First-principles data

In3AlSb4 [P-43m] was studied in DFT (PBEsol), where its lowest optical-branch frequency at the BZ center (negative for an imaginary mode) equals 36.52 cm⁻¹, its mean linear expansion coefficient α at 300 K equals 4.905 ×10⁻⁶ K⁻¹, its mode-averaged Grüneisen parameter at T = 300 K equals 0.560, its Cp at 300 K equals 191.36 J/(mol K) and its entropy at 298.15 K equals 332.72 J/(mol K). HfTiC2 [R-3m] was studied in PBEsol, quasi-harmonic to first order, at constant pressure, where its PBEsol specific heat at constant pressure at 300 K equals 73.2 J/(mol K). Within r²SCAN, harmonic, at constant volume, alpha-AgGaO2 [R-3m] is found to have a CV(298 K) from r2SCAN harmonic phonons of 79.2 J/(mol K). NaRh2As2 [I4/mmm] (element: Na) was studied in PET-MAD, harmonic, on a structure that the potential relaxed and DFT didn't, where its MLIP ratio of the top to the bottom of the first phonon gap (1 if gapless) equals 1.21, its zero-point energy from a machine-learned potential equals 29.1 meV per atom, its MLIP vibrational entropy S_vib at 298 K equals 178.0 J/(mol K), its Na phonon band center (MLIP) equals 112 cm⁻¹, its mean force constant ⟨F⟩ of sodium calculated with a machine-learning interatomic potential equals 17 N/m and its MLIP-predicted per-axis RMS thermal displacement of Na atoms at 0 K equals 0.0823 Å. TaW2 [I4/mmm] was studied in DFT (PBEsol), where its lowest optical-branch frequency at the BZ center (negative for an imaginary mode) equals 162.5 cm⁻¹, its mean linear expansion coefficient α at 300 K equals 4.718 ×10⁻⁶ K⁻¹, its mode-averaged Grüneisen parameter at T = 300 K equals 1.647, its Cp at 300 K equals 72.39 J/(mol K) and its entropy at 298.15 K equals 99.03 J/(mol K). Within DFT (PBEsol), NaAlSi [P4/nmm] (pressurized to 6 GPa) is found to have a lowest optical-branch frequency at the BZ center (negative for an imaginary mode) of 122.6 cm⁻¹, a mean linear expansion coefficient α at 300 K of 11.96 ×10⁻⁶ K⁻¹, a linear thermal expansion coefficient perpendicular to the c axis at 300 K of 11.23 ×10⁻⁶ K⁻¹, a CTE ∥ c at 300 K of 13.41 ×10⁻⁶ K⁻¹, a mode-averaged Grüneisen parameter at T = 300 K of 1.210 and a Cp at 300 K of 67.35 J/(mol K). NaLiF2 [R-3m] was studied in PBEsol, harmonic, where its edge ratio ν_high/ν_low of the lowest-frequency vibrational band gap calculated with PBEsol (1 if no gap opens) equals 1, its harmonic ZPVE at the GGA-PBEsol level equals 47.5 meV per atom, its vibrational entropy at 298 K (PBEsol) equals 92.4 J/(mol K) and its PBEsol harmonic phonon heat capacity CV at 298 K equals 87.2 J/(mol K). In2PSb [P3m1] was studied in PET-OMAD-S (machine-learned potential), where its entropy at 298.15 K equals 156.64 J/(mol K). Within DFT (PBEsol), In4Sb3As [P-43m] is found to have a mean linear expansion coefficient α at 300 K of 5.352 ×10⁻⁶ K⁻¹, a mode-averaged Grüneisen parameter at T = 300 K of 0.599, a Cp at 300 K of 193.36 J/(mol K) and an entropy at 298.15 K of 346.00 J/(mol K). Within DFT (LDA), Mg8Si3Ge [Pm-3m] is found to have a mean linear expansion coefficient α at 300 K of 13.94 ×10⁻⁶ K⁻¹, a mode-averaged Grüneisen parameter at T = 300 K of 1.356, a Cp at 300 K of 275.4 J/(mol K) and an entropy at 298.15 K of 314.2 J/(mol K). Within DFT (PBEsol), GeSi2 [P3m1] is found to have a lowest optical-branch frequency at the BZ center (negative for an imaginary mode) of 72.70 cm⁻¹, a mean linear expansion coefficient α at 300 K of 3.341 ×10⁻⁶ K⁻¹, a linear thermal expansion coefficient perpendicular to the c axis at 300 K of 3.226 ×10⁻⁶ K⁻¹, a CTE ∥ c at 300 K of 3.570 ×10⁻⁶ K⁻¹, a mode-averaged Grüneisen parameter at T = 300 K of 0.510 and a Cp at 300 K of 63.18 J/(mol K). half-Heusler LiZnAs [F-43m] was studied in PET-OMAD-S (machine-learned potential), where its mean linear expansion coefficient α at 300 K equals 17.27 ×10⁻⁶ K⁻¹, its mode-averaged Grüneisen parameter at T = 300 K equals 1.358, its Cp at 300 K equals 69.45 J/(mol K) and its entropy at 298.15 K equals 90.18 J/(mol K). RhNiAl2 [P4/mmm] was studied in PET-OMAD-S (machine-learned potential), where its lowest optical-branch frequency at the BZ center (negative for an imaginary mode) equals 152.7 cm⁻¹, its mean linear expansion coefficient α at 300 K equals 11.65 ×10⁻⁶ K⁻¹, its mode-averaged Grüneisen parameter at T = 300 K equals 2.025, its Cp at 300 K equals 91.36 J/(mol K) and its entropy at 298.15 K equals 104.52 J/(mol K). Within r²SCAN, quasi-harmonic to first order, at constant pressure, with the electrons' part, if any, Na12BeTe3F8 [I-43m] is found to have a r2SCAN-calculated heat capacity Cp at 300 K of 562 J/(mol K). Within PBEsol, harmonic, Lu2ScIr3 [P-3m1] is found to have an edge ratio ν_high/ν_low of the lowest-frequency vibrational band gap calculated with PBEsol (1 if no gap opens) of 1.36, a harmonic ZPVE at the GGA-PBEsol level of 24.9 meV per atom, a vibrational entropy at 298 K (PBEsol) of 229.2 J/(mol K) and a PBEsol harmonic phonon heat capacity CV at 298 K of 144.0 J/(mol K). Within PBEsol, quasi-harmonic to first order, at constant pressure, PrBr3 [P6_3/m] is found to have a PBEsol specific heat at constant pressure at 300 K of 99.6 J/(mol K). In the lab, it shows a heat capacity of 101.7 J/(mol K) (298.15 K). Within DFT (PBEsol), CaCdC2O6 [R-3] is found to have a lowest optical-branch frequency at the BZ center (negative for an imaginary mode) of 93.56 cm⁻¹, a mean linear expansion coefficient α at 300 K of 7.574 ×10⁻⁶ K⁻¹, a mode-averaged Grüneisen parameter at T = 300 K of 0.853, a Cp at 300 K of 162.7 J/(mol K) and an entropy at 298.15 K of 189.5 J/(mol K). SrCa3 [Pm-3m] was studied in DFT (PBEsol), where its mean linear expansion coefficient α at 300 K equals 20.86 ×10⁻⁶ K⁻¹, its mode-averaged Grüneisen parameter at T = 300 K equals 1.032, its Cp at 300 K equals 103.04 J/(mol K) and its entropy at 298.15 K equals 181.44 J/(mol K). Within DFT (PBEsol), HfAlB4 [Pmmm] is found to have a mean linear expansion coefficient α at 300 K of 7.420 ×10⁻⁶ K⁻¹, a mode-averaged Grüneisen parameter at T = 300 K of 1.740, a Cp at 300 K of 98.04 J/(mol K) and an entropy at 298.15 K of 81.96 J/(mol K). Within DFT (PBEsol), chalcopyrite CuInTe2 (pressurized to 3 GPa) is found to have a lowest optical-branch frequency at the BZ center (negative for an imaginary mode) of 40.35 cm⁻¹, a mean linear expansion coefficient α at 300 K of 3.412 ×10⁻⁶ K⁻¹, a mode-averaged Grüneisen parameter at T = 300 K of 0.467, a Cp at 300 K of 96.24 J/(mol K) and an entropy at 298.15 K of 169.96 J/(mol K). In the lab, CuInTe2 (I-42d) at ambient pressure shows a linear thermal expansion coefficient of 7.1 10⁻⁶/K and a standard entropy of 180.8 J/(mol K) (298 K, integrated from measured Cp, low-temperature calorimetry). Li2Tl [Cmcm] was studied in r²SCAN, harmonic, at constant volume, where its CV(298 K) from r2SCAN harmonic phonons equals 68.1 J/(mol K). LuBeF5 [Pnma] was studied in a learned potential, harmonic, at constant volume, on a structure that the potential relaxed and DFT didn't, where its MLIP harmonic CV(298 K) equals 134.4 J/(mol K). Within self-consistent phonons (a learned potential corrected by r²SCAN, on DFT's structure as the potential relaxed it when warm), Sc2Se3 [Fddd] (temperature: 300) is found to have a vibrational entropy at 300 K by SCPH in a potential corrected to r2SCAN of 168.0 J/(mol K) and a SCPH stabilisation temperature with a machine-learned force field corrected to the r2SCAN level of 0.0 K. Within a learned potential, harmonic, at constant volume, on a structure that the potential relaxed and DFT didn't, RbLiAl2Se4 [Cc] is found to have a MLIP harmonic CV(298 K) of 180.8 J/(mol K). Within a learned potential, harmonic, at constant volume, on a structure that the potential relaxed and DFT didn't, MoSi2O5(AsO4) [Ccc2] is found to have a MLIP harmonic CV(298 K) of 209 J/(mol K). omega-phase Ti was studied in DFT (PBEsol), where its entropy at 298.15 K equals 30.08 J/(mol K). When Ti (P63/mmc) is measured, the standard entropy is 30.7 J/(mol K) (298.15 K, evaluated compilation). Ba2Mg17 [R-3m] was studied in a learned potential, quasi-harmonic to first order, at constant pressure, on a structure that the potential relaxed and DFT didn't, where its constant-pressure heat capacity at 300 K from a machine-learning potential equals 460 J/(mol K). ZrHfN2 [R-3m] was studied in PET-OMAD-S (machine-learned potential), where its entropy at 298.15 K equals 83.64 J/(mol K). α-Cr (pressurized to 8 GPa) was studied in DFT (PBE), where its mean linear expansion coefficient α at 300 K equals 5.751 ×10⁻⁶ K⁻¹, its mode-averaged Grüneisen parameter at T = 300 K equals 1.530, its Cp at 300 K equals 22.43 J/(mol K) and its entropy at 298.15 K equals 21.79 J/(mol K). Experiment gives Cr (Im-3m) at ambient pressure a heat capacity of 23.9 J/(mol K) (300 K) and a standard entropy of 23.8 J/(mol K) (298.15 K, evaluated compilation). Experiment gives Cr (bcc, Im-3m) at ambient pressure a linear thermal expansion coefficient of 6 10⁻⁶/K and a Grüneisen parameter of 1.5. Within DFT (PBEsol), wurtzite AlN [P63mc] is found to have a lowest optical-branch frequency at the BZ center (negative for an imaginary mode) of 235.5 cm⁻¹, a mean linear expansion coefficient α at 300 K of 2.964 ×10⁻⁶ K⁻¹, a linear thermal expansion coefficient perpendicular to the c axis at 300 K of 3.173 ×10⁻⁶ K⁻¹, a CTE ∥ c at 300 K of 2.546 ×10⁻⁶ K⁻¹, a mode-averaged Grüneisen parameter at T = 300 K of 0.740 and a Cp at 300 K of 30.60 J/(mol K). Experiment gives it a linear thermal expansion coefficient of 4.3 10⁻⁶/K (wurtzite, ceramic, 293 to 473 K, hot-pressed), a linear thermal expansion coefficient of 5.3 10⁻⁶/K (hexagonal, in the basal plane), a linear thermal expansion coefficient of 4.2 10⁻⁶/K (along c, 293 to 1073 K) and a heat capacity of 30.1 J/(mol K) (wurtzite, 298 K). TbB2C2 [P4/mbm] (element: Tb) was studied in PBEsol, harmonic, at constant volume, where its PBEsol harmonic phonon heat capacity CV at 298 K equals 71.0 J/(mol K). Ga2NAs [P-4m2] was studied in PET-OMAD-S (machine-learned potential), where its lowest optical-branch frequency at the BZ center (negative for an imaginary mode) equals 109.3 cm⁻¹, its mean linear expansion coefficient α at 300 K equals 9.437 ×10⁻⁶ K⁻¹, its linear thermal expansion coefficient perpendicular to the c axis at 300 K equals -5.610 ×10⁻⁶ K⁻¹, its CTE ∥ c at 300 K equals 39.53 ×10⁻⁶ K⁻¹, its mode-averaged Grüneisen parameter at T = 300 K equals 1.355 and its Cp at 300 K equals 87.00 J/(mol K).